Crystal & Space group & System & Functional & Remark & Result & experimental value \\
\hline
monoclinic In$_{4}$Mg$_{3}$Sn & C2/m, #12 & - & r2SCAN & - & ω$_{p}$ 7.74 eV; rms Fermi velocity ⟨v_F²⟩^(1/2) 11.9 ×10⁵ m/s; ρ$_{0λ}$ product 10.4 ×10⁻¹⁶ Ω m²; lowest Drude plasma frequency 6.69 eV; ħω_p (max) 8.24 eV; figure of merit ρλ along the optimal transport axis 9.41 ×10⁻¹⁶ Ω m² & - \\
rhombohedral CNTa$_{3}$ & R3m, #160 & - & r2SCAN & - & calculated energy band gap 0.0 eV & - \\
WS2 on CdPSe3 & - & - & r2SCAN+rVV10 & - & interlayer binding energy per unit area 15.1 meV/Å^2; interlayer separation 3.48 angstrom; interface dipole potential step 0.0453 eV & - \\
Pb2SeS & R-3m & - & G0W0 from r2SCAN, with spin-orbit coupling where it matters, at 300 K & - & valence-band density of states mass from G₀W₀ 0.14 m_0 & - \\
Föppl-structure lithium peroxide & - & (11-20) in-plane biaxial strain of -1% & HSE06+BSE & - & binding energy E$_{b}$ of the lowest-energy direct exciton 2.548 eV & - \\
tetragonal AlPt$_{6}$Sn & P4/mmm, #123 & - & r2SCAN & - & main component V$_{zz}$ of the EFG tensor at Al -0.33 ×10²¹ V/m²; η$_{Q}$(Al) 0.00; size of the Al NMR quadrupolar coupling C$_{Q}$ 1.19 MHz; highest Al NQR frequency 0.356 MHz; main component V$_{zz}$ of the EFG tensor at Sn 3.14 ×10²¹ V/m²; η$_{Q}$(Sn) 0.00 & - \\
film of cubic GaAs (110) on cubic SrZrO$_{3}$ (100), coincidence cell 3 & - & - & r2SCAN+rVV10 & - & work of separation 0.850 J/m2; d$_{min}$ (film–substrate) 1.92 angstrom; interfacial dipole energy 1.81 eV & - \\
monoclinic AsAu$_{2}$BaCaP & C2/m, #12 & - & PET-OMAD-S (machine-learned potential) & - & volume per atom 23 Å³ per atom & - \\
hexagonal AsNaSr & P-62m, #189 & holes & HSE06 + SOC & - & S at carrier concentration 1e+18 cm⁻³ and T = 900 K 666 μV/K; S at carrier concentration 1e+19 cm⁻³ and T = 900 K 469 μV/K; S at carrier concentration 1e+20 cm⁻³ and T = 900 K 284 μV/K; S at carrier concentration 1e+21 cm⁻³ and T = 900 K 156 μV/K & - \\
tetragonal Al$_{5}$MnNiZr & I4mm, #107 & - & r2SCAN & - & Curie temperature T$_{C}$ 555 K; T$_{MF}$ 717 K; Weiss temperature θ$_{W}$ 717 K; magnon band width 151 meV & - \\
V3(PO4)4 & P21/c & - & r2SCAN+U & - & hole effective mass along the b axis 3.8 m_0; hole mass 26° off the bc-plane normal 13 m_0 & - \\
cubic Al$_{2}$CPtTi$_{3}$ & Fd-3m, #227 & - & r2SCAN & - & DOS at the Fermi level (SOC included) 0.68 per eV per atom; E$_{coh}$ (SOC) 5.80 eV per atom & - \\
orthorhombic MnNa$_{2}$S$_{2}$ & Ibam, #72 & - & r2SCAN+rVV10 & - & formation enthalpy -1.3 eV per atom & - \\
CrSn2F6 & P-1 & - & r2SCAN+U+rVV10 & - & bulk modulus K 24 GPa & - \\
Ba2Sn3O8 & C2/m & electrons & r2SCAN + SOC & - & maximum power factor divided by relaxation time at room temperature 2.6 ×10¹⁰ W/(m K² s); maximum power factor divided by relaxation time at 600 K 7.2 ×10¹⁰ W/(m K² s); maximum power factor divided by relaxation time at 900 K 13 ×10¹⁰ W/(m K² s) & - \\
triclinic Ba$_{3}$O$_{18}$P$_{4}$V$_{2}$ & P-1, #2 & - & r2SCAN shifted to the HSE06 gap & - & long-wavelength limit of the optical refractive index n$_{∞}$ 1.86; electronic part of the relative permittivity (ε$_{el}$) 3.44; index of refraction at 589 nm 1.92; long-wavelength Δn 0.057; Δn at 589 nm 0.091; constringence 16 & - \\
orthorhombic Br$_{2}$CuRb(011) surface & Cmcm, #63 & - & r2SCAN+rVV10 & - & surface formation energy 0.2 J/m2 & - \\
monoclinic S$_{3}$SeZr$_{2}$ & C2/m, #12 & P dopant on a Se site (P$_{Se}$), sublattice concentration 1/6 & LDA & doubtful: it includes the strain energy of another functional's geometry & energy of substitution 2.1 eV & - \\
rhombohedral O$_{12}$TeY$_{6}$ & R-3, #148 & holes & HSE06 + SOC & - & maximum power factor divided by relaxation time at room temperature 18 ×10¹⁰ W/(m K² s); maximum power factor divided by relaxation time at 600 K 21 ×10¹⁰ W/(m K² s); maximum power factor divided by relaxation time at 900 K 20 ×10¹⁰ W/(m K² s) & - \\
orthorhombic Cu$_{2}$GaPt$_{5}$(100) surface & Pbam, #55 & 8.1 Å thin film & HSE06 & - & calculated energy band gap 0.0 eV & - \\
orthorhombic Ba$_{2}$MnTe$_{3}$ & Pnma, #62 & - & r2SCAN+rVV10 & - & root-mean-square displacement of Ba along one axis at 0 K 0.042 angstrom; root-mean-square displacement of Mn along one axis at 0 K 0.050 angstrom; root-mean-square displacement of Te along one axis at 0 K 0.042 angstrom & - \\
TcI2F2 & Immm & - & r2SCAN+rVV10 & - & energy above the hull (EAH) 55 meV atom⁻¹; atomisation energy per atom 3.51 eV per atom; density ρ 5.59 g cm⁻³; formation energy per atom including spin-orbit coupling -1.245 eV per atom & - \\
tetragonal O$_{5}$WZn$_{2}$ & I4$_{1}$/amd, #141 & - & r2SCAN & - & formation enthalpy -1.8 eV per atom & - \\
chalcopyrite silver gallium telluride & - & - & HSE06+D3, of the electrons alone, at long wavelengths & - & refractive index anisotropy (Δn) 0.006; refractive index n 2.952 & size of the birefringence = 0.017 (at 15000 nm), refractive index = 3.3 (chalcopyrite) \\
amorphous As57Te38.7Se4.3 & - & - & a learned potential & - & density ρ 5.149 g cm⁻³; atomic number density 32.478 atoms/nm³; mean coordination number ⟨r⟩ 2.661 & - \\
trigonal AgCr$_{2}$GaO$_{8}$ & P-3, #147 & - & r2SCAN & - & Cr–O nearest-neighbor distance 1.58 angstrom; Ga–O nearest-neighbor distance 1.95 angstrom; Ag–O nearest-neighbor distance 2.52 angstrom & - \\
YZr3N4 & Pm-3m & - & optB88-vdW & - & near-Fermi-level density of states (DOS, window half-width ≈ 0.4 eV) 0.297 states/eV per atom & - \\
orthorhombic iridium(III) sulfide (Ir$_{2}$S$_{3}$) & Pbcn, #60 & - & r2SCAN + SOC & The undoped crystal's own electrons and holes change the coefficient by 10 μV/K or more up to 10¹⁸ per cm³ at 900 K, and the second set's often at heavier doping and lower temperature too. Those values hang on the gap, and on giving electrons and holes the same relaxation time. r2SCAN usually makes a gap too narrow & intrinsic electrical conductivity divided by the relaxation time at 600 K 0.00043 ×10¹⁸ per Ω m s; intrinsic electrical conductivity divided by the relaxation time at 900 K 0.023 ×10¹⁸ per Ω m s & - \\
orthorhombic OS$_{3}$Sn$_{4}$ & Pmn2$_{1}$, #31 & - & r2SCAN+rVV10 & - & volume per atom 25 Å³ per atom & - \\
monoclinic CsGeI$_{8}$Mn$_{2}$ & C2/m, #12 & - & r2SCAN+U+rVV10 & - & DOS at the Fermi level (SOC included) 0.20 per eV per atom & - \\
orthorhombic Ca$_{3}$N$_{3}$Ta & Cmcm, #63 & - & r2SCAN & - & bulk modulus divided by modulus of rigidity 1.79; longitudinal elastic wave velocity (v$_{l}$) 5.67 km s⁻¹; shear sound velocity 3.21 km s⁻¹; mean sound velocity v$_{m}$ 3.57 km s⁻¹; Debye temperature T$_{D}$ 413 K; glass limit of κ$_{lat}$ 1.0 W/(m K) & - \\
tetragonal hafnium germanate (HfGeO$_{4}$) & I-4m2, #119 & - & mBEEF & - & volume per atom 12 Å³ per atom & HfGeO4 (I41/a): volume = 10.34 Å³/atom (diffraction) \\